First-principles data

r2SCAN meta-GGA predicts that CaAl2Se2S2 (Ama2) has an E_form of -1.51 eV/atom.

r2SCAN meta-GGA predicts that a (30-31) slab of CaPt3Al2 (P6/mmm, No. 191) has a WF of 4.12 eV.

r²SCAN+rVV10 gives pure-silica chabazite (SiO2) (R-3m, No. 166) a cell volume per atom of 21.9 Å³/atom. As measured, SiO2 (P3221) has a volume of 12.55 Å³/atom (diffraction).

r²SCAN+rVV10 predicts that La5As4Se (C2/m, No. 12) has an ε_1 at 633 nm of 9.8 and an optical dielectric constant (imaginary part, 633 nm) of 7.1.

r2SCAN meta-GGA gives Ni2AuAl2 (P4/mbm, No. 127) an ω_p of 5.11 eV, a r.m.s. Fermi speed of 5.67 ×10⁵ m/s, a ρλ of 12.6 ×10⁻¹⁶ Ω m², a ħω_p,min of 4.95 eV, a maximum Drude plasma frequency of 5.41 eV and a ρ_0λ along the best axis of 8.69 ×10⁻¹⁶ Ω m².

r²SCAN+rVV10 with HSE06 band edges predicts that the calcium oxide (100)/RbLuO2(10-11) heterojunction, lattice match 2 has a band offset VBM(CaO) − VBM(RbLuO2) of 1.17 eV and a band offset CBM(CaO) − CBM(RbLuO2) of 1.31 eV.

r2SCAN meta-GGA predicts that Si4B4O7N4H2 (Pm, No. 6) has an E_form of -2.02 eV/atom.

r2SCAN meta-GGA gives Ag13Ga5 (Pm, No. 6) an average Bader volume of Ag of 17.5 Å3 and an average Bader volume of Ga of 15.2 Å3.

DFT (PBEsol) gives MgV2O6 (C2/m) (at 16 GPa) a lowest Γ-point phonon frequency excluding acoustic modes (imaginary reported as negative) of 180.6 cm^-1, a lattice thermal conductivity at 300 K, averaged over x, y and z of 8.456 W/mK and a κ_l,avg (300 K, no isotope scattering) of 8.481 W/mK.

r²SCAN+rVV10 gives a rubidium chloride (100)/lead telluride (100) junction an ideal work of separation of 0.352 J m⁻², a d_min (film–substrate) of 3.43 Å and an interface dipole Δ of -0.913 eV.

r2SCAN meta-GGA gives PdAu6In (P-6m2, No. 187) a Bader partial charge averaged over Pd sites of 0.06 e, a Bader partial charge averaged over Au sites of -0.17 e and a Bader partial charge averaged over In sites of 0.97 e.

HSE06 hybrid DFT gives InGa3N3As (Cm, No. 8) an electronic density of states near the Fermi level (within about 0.2 eV) of 0.024 states/eV per atom.

r²SCAN+U gives Tl2ZnV3F12 (C2/m, No. 12) a Tl 6s electron count per atom (filled states) of 1.9, a Tl 6s-band center vs. E_F (occupied states) of -5.70 eV, a Tl 6p electron count per atom (filled states) of 0.3, a Tl 6p-band center vs. E_F (occupied states) of -6.30 eV, a Zn 3d electron count per atom (filled states) of 10 and a Zn 3d-band center vs. E_F (occupied states) of -6.25 eV.

HSE06 hybrid DFT predicts that Hf2RuAu (Fm-3m, No. 225) (on the lattice of Hf2RuCu) has a lowest Γ-point phonon frequency excluding acoustic modes (imaginary reported as negative) of 79.15 cm^-1.

r²SCAN+rVV10 gives La4N2S3 (C2/m, No. 12) an average Bader volume of La of 22.0 Å3, an average Bader volume of N of 18.5 Å3 and an average Bader volume of S of 33.1 Å3.

r2SCAN meta-GGA gives crystalline Ru3Cr on amorphous ZrO2 with 4.5 O/nm² between them (remark: a learned potential made the glass; this method failed its lab check) an effective work function of 4.556 eV.